Computed values

Calculations on Hf$_{2}$NiAl$_{3}$ (R-3m, no. 166) with r2SCAN yield a lattice constant a of 5.211 Å and a lattice constant c of 12.28 Å. With r2SCAN+rVV10, we obtain for Ag$_{2}$CdSnSe$_{4}$ (Pm, no. 6) a states at the Fermi level per eV per atom of its element (Ag 4d) of 0.030, a states at the Fermi level per eV per atom of its element (Cd 4d) of 0.006, a states at the Fermi level per eV per atom of its element (Sn 5s) of 0.015, a states at the Fermi level per eV per atom of its element (Sn 5p) of 0.014 and a states at the Fermi level per eV per atom of its element (Se 4p) of 0.065. Calculations on Ba$_{6}$PdSe$_{5}$ (C2/m, no. 12) (at 600 K) with r2SCAN+rVV10 yield a lattice thermal conductivity (a) of 2.3 W/(m K), a lattice thermal conductivity (b) of 2.1 W/(m K) and a lattice thermal conductivity (c) of 2.2 W/(m K). In the lab, Ni3Al (Pm-3m) shows a Debye temperature of 438 K (single crystal, from elastic constants, from elastic moduli, Leibfried method). With BEEF-vdW, we obtain for D022 trinickel aluminide a longitudinal speed of sound in a polycrystal of 5.959 km/s, a transverse speed of sound in a polycrystal of 2.998 km/s and an elastic Debye temperature of 443.2 K. With r2SCAN+SOC, we obtain for FePd$_{5}$Pt$_{6}$ (Cmmm, no. 65) a magnetic anisotropy constant of 3.81 MJ/m³, a magnetic hardness parameter of 4.73, a bound on the energy product of 43 kJ/m³ and a spin magnetisation of 0.46 T. With r2SCAN, we obtain for LiLa$_{2}$HO$_{3}$ (Immm, no. 71) a quadrupole coupling size (La) of 52.6 MHz, a highest NQR line (La) of 10.3 MHz, a field gradient Vzz (H) of 0.20 ×10²¹ V/m², a field gradient's asymmetry (H) of 0.16, a quadrupole coupling size (H) of 0.014 MHz and a highest NQR line (H) of 0.011 MHz. With r2SCAN, we obtain for NaEr(PO$_{4}$)F (C2/m, no. 12) a bulk modulus of 122 GPa. With MS-B86bl, we obtain for TaNbPdSe$_{6}$ (Cm, no. 8) (on the lattice of TaNbPdS6) a density of states within about 0.2 eV of the Fermi level of 0.203 states/eV per atom. With r2SCAN, we obtain for CuAl$_{3}$ (Pnma, no. 62) a unscreened plasma energy of free electrons of 6.06 eV, a least unscreened plasma energy over polarisations of 5.04 eV, a lowest plasmon of 15.76 eV, a plasmonic quality −ε1/ε2 at 633 nm of 0.65, a sunlight absorbed by an opaque piece of 22 % and a daylight through a 10 nm film of 8 %. With r2SCAN+rVV10, we obtain for Ta2WSe6 (C2/m) an elastic constant (C11) of 57.4 GPa, an elastic constant (C12) of 16.4 GPa, an elastic constant (C13) of 47.6 GPa, an elastic constant (C22) of 137 GPa, an elastic constant (C23) of 19.5 GPa and an elastic constant (C33) of 82.9 GPa. With r2SCAN+U, we obtain for copper orthoborate (P6/m, no. 175) (remark: the magnetic order is undecided) a largest atomic moment of 0.71 μB, a magnetisation of 0.06 T and a lead of parallel spins over the best other order of -8 meV per magnetic atom. Calculations on MnSiO3 (Pbcn) with r2SCAN+U yield a rms displacement along one axis at 0 K (Mn) of 0.046 Å, a rms displacement along one axis at 0 K (Si) of 0.042 Å and a rms displacement along one axis at 0 K (O) of 0.059 Å. With r2SCAN+U shifted to the HSE06 gap, we obtain for 12R-Rb$_{2}$LiFeF$_{6}$ (R-3m, no. 166) a refractive index at long wavelengths of 1.50, an electronic permittivity of 2.24, a refractive index at 589 nm of 1.51, a birefringence at long wavelengths of 0.005, a birefringence at 589 nm of 0.006 and a Abbe number of 62. With DD-RSH-CAM, we obtain for interstitial H in AgIn5Se8 (P-42m) a transition level above valence band (+1/0) of 1.49 eV and a transition level below conduction band (+1/0) of 0.02 eV. With r2SCAN, we obtain for RhPd$_{4}$Al$_{5}$ (P4/mmm, no. 123) a colour CIELAB (L*) of 76, a colour CIELAB (a*) of 11, a colour CIELAB (b*) of 34 and a colour CIELAB (C*) of 35. Calculations on conduction-band electrons in cesium uranyl bromide (P2$_{1}$/c, no. 14) with r2SCAN+SOC (remark: The undoped crystal's own electrons and holes change the coefficient by 10 μV/K or more up to 10¹⁸ per cm³ at 900 K, and the second set's often at heavier doping and lower temperature too. Those values hang on the gap, and on giving electrons and holes the same relaxation time. r2SCAN usually makes a gap too narrow; The electrons are so heavy that they may hop rather than move in bands, which the calculation assumes) yield a highest power factor over relaxation time (300 K) of 0.20 ×10¹⁰ W/(m K² s), a highest power factor over relaxation time (600 K) of 0.15 ×10¹⁰ W/(m K² s) and a highest power factor over relaxation time (900 K) of 0.12 ×10¹⁰ W/(m K² s). As measured, Nb3Sn (Pm-3n) has a = 5.303 Å (diffraction). With HSE06+D3, we obtain for A15 niobium stannide a lattice constant a of 5.197 Å. With r2SCAN, we obtain for Cu4AgAu5 (P4/mmm) a mean interband ε2 from 800 to 2500 nm of 8.2. With r2SCAN, we obtain for Mg$_{3}$InB$_{2}$ (P3m1, no. 156) (spin-orbit: if heavy) a resistivity at 300 K of a square wire 8 nm wide in r2SCAN, with any correction for spin-orbit coupling of 17.3 μΩ cm. Calculations on Sb$_{4}$Se$_{3}$ (R-3m, no. 166) with r2SCAN+rVV10 yield an energy of formation of -0.18 eV per atom. Calculations on ScZrPd (Cmcm) with r2SCAN yield a reflectance (450 nm) of 54 %, a reflectance (550 nm) of 58 %, a reflectance (633 nm) of 60 % and a reflectance (650 nm) of 60 %. Calculations on chalcopyrite MgSnAs2 (I-42d) with HSE06+SOC yield a undoped Seebeck coefficient with scattering by density of states (900 K) of -698 μV/K. With r2SCAN+rVV10, we obtain for C$_{13}$H$_{3}$BBr$_{6}$F$_{2}$N$_{2}$S (P-1, no. 2) a mean Bader basin volume (F) of 15.7 Å³. With r2SCAN, we obtain for HfMnNi$_{6}$ (P4/mmm, no. 123) a magnetisation of 0.71 T and a spin polarisation at Fermi level of -51 %.